Computed values

crystal	symmetry	case	method	remark	result	experiment
MgNi$_2$Sn	P6$_3$/mmc, #194	-	r2SCAN	-	interband ε2 (3 eV) 12; interband ε2 (5 eV) 6.4	-
ZrCu2Zn10	P-1	Cd substituting for Zn (10-fold site), 1 in 20	SOGGA	doubtful: it includes the strain energy of another functional's geometry	substitution energy 0.80 eV	-
Ce$_7$Ni$_3$	P6$_3$mc, #186	-	r2SCAN	-	unscreened plasma energy of free electrons 1.12 eV; least unscreened plasma energy over polarisations 1.03 eV; lowest plasmon 10.83 eV; plasmonic quality −ε1/ε2 at 633 nm 0.27; sunlight absorbed by an opaque piece 35 %; daylight through a 10 nm film 20 %	-
NiTe$_2$Ti$_6$	P$\bar{6}$2m, #189	-	r2SCAN	-	colour CIELAB (L*) 76; colour CIELAB (a*) 4; colour CIELAB (b*) 0.00; colour CIELAB (C*) 4	-
Au$_3$NiZn$_6$	P2$_1$/m, #11	-	r2SCAN	-	field gradient Vzz (Ni) 0.78 ×10²¹ V/m²; field gradient's asymmetry (Ni) 0.18; quadrupole coupling size (Ni) 3.07 MHz; highest NQR line (Ni) 1.55 MHz	-
AgSrY$_2$	P4mm, #99	-	r2SCAN	-	magnetisation 0.16 T; spin polarisation at Fermi level 33 %	-
KNb$_3$O$_8$ (potassium triniobate)	Cmcm, #63	-	HSE06	-	calculated band gap 4.20 eV	optical gap = 3.7 eV (at an unstated temperature, on a powder)
amorphous Hf64Sc28Zr8 oxynitride with 22% N	-	-	r2SCAN+rVV10	a learned potential made the glass; this method failed its lab check; its conductivities tend to be low	Allen-Feldman thermal conductivity at 300 K 0.845 W/(m K); thermal diffusivity at 300 K 0.336 mm²/s	-
C$_{10}$H$_{15}$Cl$_2$CrO	P$\bar{1}$, #2	-	HSE06	-	calculated least direct gap 2.68 eV	-
Pd$_{20}$Sb$_7$	R$\bar{3}$, #148	-	r2SCAN	-	formation energy -0.44 eV/atom	-
S$_2$SeTl$_2$	Cmc2$_1$, #36	-	r2SCAN with spin–orbit coupling	-	valence spin splitting 0.00 meV; conduction spin splitting 120 meV	-
In4B6O15	R3	-	r2SCAN	-	bulk modulus 73 GPa	-
AgLa$_5$Pt$_2$	I4/mcm, #140	-	r2SCAN	-	hydrostatic bulk modulus 44.8 GPa	-
NiPt$_5$	P$\bar{6}$2m, #189	-	r2SCAN	-	magnetisation 0.38 T; spin polarisation at Fermi level -47 %	-
Sn7GeO16	Immm	-	GW (G0W0 from r2SCAN)	-	quasiparticle weight at valence top 0.77; quasiparticle weight at conduction bottom 0.84; calculated band gap with spin-orbit coupling 3.33 eV	-
Ba4NpS6	R-3c	-	r2SCAN+rVV10	-	bulk modulus 47 GPa	-